Computed values

crystal	space group	system	functional	remark	result	lab value
CsTlCuF₆	No. 74	-	r2SCAN	-	electron density-of-states effective mass 1.6 m₀; effective conduction band density of states (300 K) 4.9e+19 cm^-3; CB1–CB2 separation within the CBM spin channel 0.18 eV; mh* 3.2 m₀; mdh* 4.8 m₀; 300 K effective density of valence-band states NV 2.7e+20 cm^-3	-
MgZnBeS₃	No. 31	-	r²SCAN+rVV10	-	mass per unit volume 3.15 g/cc; signed distance to the hull of all other phases (positive above) 54 meV atom⁻¹; E_coh per atom 4.02 eV atom⁻¹	-
LaPt₂GaSi	No. 129	-	r2SCAN	-	gallium 4s occupation number per atom 1.1; DOS-weighted average of E − EF over occupied Ga 4s states -6.58 eV; gallium 4p occupation number per atom 2.1; DOS-weighted average of E − EF over occupied Ga 4p states -3.23 eV; silicon 3p occupation number per atom 2.8; DOS-weighted average of E − EF over occupied Si 3p states -4.07 eV	-
Sr₃MoO₆	No. 14	p-type transport	r²SCAN + SOC	The holes are so heavy that they may hop rather than move in bands, which the calculation assumes	maximum PF/τ at room temperature 15 ×10¹⁰ W/(m K² s); maximum PF/τ at 600 K 16 ×10¹⁰ W/(m K² s); maximum PF/τ at 900 K 16 ×10¹⁰ W/(m K² s)	-
Fe4OF6	P-1	-	r²SCAN+U	-	ΔEf -2.30 eV atom⁻¹	-
LiLaGe₂	No. 62	-	r²SCAN + SOC	The undoped crystal's own electrons and holes change the coefficient by 10 μV/K or more up to 10²¹ per cm³ at 300 K, up to 10²¹ at 600 K and up to 10²¹ at 900 K, and the second set's often at heavier doping and lower temperature too. Those values, of which some even have their sign reversed, hang on the overlap, and on giving electrons and holes the same relaxation time. r2SCAN can close a real gap. HSE06 gives these bands no gap	Seebeck coefficient Sa of the undoped material at room temperature -12 μV/K; Seebeck coefficient Sa of the undoped material at 600 K -19 μV/K; Seebeck coefficient Sa of the undoped material at 900 K -34 μV/K; b-axis Seebeck coefficient αb (undoped, T = 300 K) 12 μV/K; b-axis Seebeck coefficient αb (undoped, T = 600 K) 11 μV/K; b-axis Seebeck coefficient αb (undoped, T = 900 K) 3 μV/K	-
MnP₂	No. 58	-	r2SCAN	-	density of states at the Fermi level 0.31 per eV per atom	-
RbLu(SO₄)₂	No. 13	conduction-band electrons	HSE06 + SOC	-	thermopower S with 1e+18 carriers/cm³ at room temperature -402 μV/K; thermopower S with 1e+19 carriers/cm³ at room temperature -215 μV/K	-
Y2RhSnSi	C2/m	-	r2SCAN	-	ΔEf -0.99 eV atom⁻¹	-
RbSrCuF₆	No. 74	-	r2SCAN	-	electron density-of-states effective mass 12 m₀; effective conduction band density of states (300 K) 1.1e+21 cm^-3; CB1–CB2 separation within the CBM spin channel 0.71 eV; mh* 14 m₀; mdh* 16 m₀; 300 K effective density of valence-band states NV 1.6e+21 cm^-3	-
Mo₃Al₈(100) surface	No. 12	4.5-Å-thick slab	MGGAC	-	E_vac − EF 4.06 eV	-
CaYZn₂	No. 123	-	r2SCAN	-	wavelength of the reflectance dip 650 nm; reflectivity at the dip wavelength 45 %	-
Heusler Co₂MnSb	No. 225	-	r2SCAN	-	unscreened Drude ħω_p 5.23 eV; lowest-energy plasmon 1.26 eV; width of the transparent region above the plasmon frequency 0.12 eV; solar-weighted absorptance of an optically thick sample 50 %; T_vis of a 10 nm film 22 %; avg. Im ε_inter for λ from 800 to 2500 nm 1.7	-
CuInSnSe₄	No. 82	-	HSE06	-	calculated bandgap energy 1.43 eV	CuInSnSe4 (tetragonal): band gap 0.71 eV
Ti₂Ir	No. 139	-	r2SCAN	-	K0 194 GPa	-
TiS₃	No. 11	300 K	r²SCAN+rVV10	-	median MFP of heat-carrying phonons 33 nm; median vg of heat-carrying phonons 3.2 km s⁻¹; median lifetime of heat-carrying phonons 9.4 ps	-
In₂Ga₃As₃P₂	No. 160	-	r²SCANh	-	calculated lowest direct band-gap energy E_dir 0.922 eV	-
TlIBr5	P-1	-	r²SCAN+rVV10	-	energy above hull (E_hull) 71 meV atom⁻¹; E_coh per atom 1.88 eV atom⁻¹; mass per unit volume 4.46 g/cc; formation enthalpy with spin-orbit coupling -0.273 eV atom⁻¹	-
Zn₄As₂Se	No. 156	-	r²SCAN+rVV10	-	magnetic moment per atom 0.00 μB per atom	-
Sr₂Bi₂O₅	No. 11	300 K	r2SCAN	-	lattice thermal conductivity (κl) along [100] 2.2 W/m·K; b-axis lattice thermal conductivity 3.6 W/m·K; κL,c 3.7 W/m·K	-
NaBeSb	No. 187	-	PBEsol	-	average volume per atom 23.3 Å3/atom	NaBeSb (P63/mmc): volume 23.10 Å³/atom (diffraction)
TaNi2Te3	P21/m	(10-1) surface, no spin	PBEsol	-	specific surface energy 0.07 J/m²	-
Cs₂Pu₂Cl₇	No. 65	-	r²SCAN+rVV10	-	average volume per atom 33.0 Å3/atom	-
GaAs(110)/AlF₃(101̄4)	-	-	r²SCAN+rVV10	-	work of separation W_sep 0.57 J/m²; shortest nearest-neighbour distance across the interface 2.06 angstrom; interface dipole Δ -1.57 eV	-